Computed values

InGa3NSb3 (P3m1) by HISS => computed band gap Eg 0.0 eV
MgZn5S2Se2Te2 (P1) by HSE => computed band gap Eg 2.1 eV
HfAlC2 (P4/mmm), -2.4% uniaxial strain along [001] by HSE => computed band gap Eg 0.0 eV
MgRhZn2 (P4/mmm) by r²SCAN => computed band gap Eg 0.0 eV
orthorhombic Sb2Se3, on the r2SCAN+rVV10 structure by HSE => computed band gap Eg 1.4 eV [observed: band gap = 1.2 eV (orthorhombic, 0 K, approximate)]
MgSc2HfN4 (P2/m), +3% uniaxial strain along [100], other dimensions held by HISS+SOC => computed band gap Eg 1.2 eV
VTaGe4 (C2/m), at 5 GPa by r²SCAN => computed band gap Eg 0.0 eV
MgPtZn11 (C2/m) by r²SCAN => computed band gap Eg 0.0 eV
Cs2ThI5Cl (I4mm) by HSE => computed band gap Eg 3.8 eV
Mg4CdHgTe6 (P1) by B3LYP => computed band gap Eg 2.4 eV
Ba2PdPtS12 (P-1) by PBE0-1/3 => computed band gap Eg 3.3 eV
Zr3Ta3Ir2 (R32) by HSE => computed band gap Eg 0.0 eV
Ti0.5Zn0.5NiSb (F-43m), random solid solution by HSE => computed band gap Eg 0.3 eV
enargite-type Cu3PSe4, +3% uniaxial strain along [100], other dimensions held by GW (G₀W₀@r2SCAN) (remark: doubtful: the result may owe much to the strain of another method's geometry) => computed band gap Eg 0.5 eV [observed: unstrained Cu3PSe4 (Pmn21): band gap = 1.35 eV (optical band gap)]
Cu2ZrS3 (C2/m) by r²SCAN => computed band gap Eg 0.7 eV
Ba2MgH6 (Fm-3m) by GGA-PBEsol => computed band gap Eg 2.2 eV
CoNi2Ga6 (P-3m1), (10-10) face, 3.5 Å film by HSE => computed band gap Eg 0.0 eV
Ba2CoSi2O7 (P-421m) by HSE => computed band gap Eg 4.7 eV
ZnNiCr4Se8 (F-43m) by HSE => computed band gap Eg 0.7 eV
Mn2CoGe (F-43m), +1.5% uniaxial strain along [001] by HSE => computed band gap Eg 0.0 eV
KFeAlH6 (Imma) by HSE => computed band gap Eg 2.7 eV
Gd0.875Y0.125AlO3 (Pnma), random alloy by HSE => computed band gap Eg 6.9 eV
BaScS2F (P4/mmm) by HSE => computed band gap Eg 2.3 eV
Cd2AsP (P212121) by HSE => computed band gap Eg 0.9 eV